First-principles data

1. GaAl₆P₂As₅ in Imm2, No. 44: PET-OMAD-S (machine-learned potential) elastic Debye temperature 384.3 K
2. Sc₂AlN₃ in P2/m, No. 10: PBEsol elastic Debye temperature 940.3 K
3. IrGe in P63/mmc: PBEsol elastic Debye temperature 303.7 K; vs measured: IrGe (Pnma): Debye temperature 160 K (polycrystal, calorimetric, T^3 term of normal-state low-temperature heat capacity)
4. HfZrZnN in Amm2, No. 38, (1,1) superlattice: PET-OMat-S (machine-learned potential) elastic Debye temperature 396.5 K
5. Ba₄Te₃O in Pm3̄m, No. 221: PET-MAD-S 1.6 (machine-learned potential) elastic Debye temperature 205.5 K
6. Fe₃Rh in Fm3̄m, No. 225: PBEsol elastic Debye temperature 454.0 K
7. CuNbVO₆ in P1, No. 1: MACE-MPA-0 (machine-learned potential) elastic Debye temperature 319.0 K